DFT results

SiO2 (space group #1) by LDA => computed band gap 5.64 eV [experiment: SiO2 (phase not stated): band gap 9.0 eV (indirect)]
Lu2O2(SO3) (space group #9) by HSE06 => computed band gap 6.46 eV
rock-salt AgBr by HSE06@PBE => computed band gap 1.94 eV [experiment: band gap 2.5 eV (powder, UV-vis diffuse reflectance)]
MnCl3 (space group #146) by HSE06 => computed band gap 1.55 eV
3C-SiC, pressure: 8 GPa by PBEsol => computed band gap 1.21 eV [experiment: SiC (β (cubic, diamond-type), F-43m) at ambient pressure: band gap 2.2 eV]
Ca2ZnN2 (space group #139) by HSE06 => computed band gap 1.62 eV [experiment: band gap 1.6 eV (crystalline Ca2ZnN2, powder)]
Ca3AsN (space group Pnma) by an optimally tuned hybrid with spin-orbit coupling => computed band gap 2.01 eV
Ba2PbTeO6 (space group #148) by HSE06 => computed band gap 3.22 eV
KRbAu2O4 (space group Amm2), -1% biaxial strain in the (001) plane by HSE06@PBE => computed band gap 3.23 eV
Ce2BiON (space group #119) by HSE06 => computed band gap 0.00 eV
InI (space group #63), free-standing 2D crystal, 1L by HSE06@PBE => computed band gap 2.86 eV
L12 NbIr3, in the unit cell of HfIr3 by revPBE => computed band gap 0.00 eV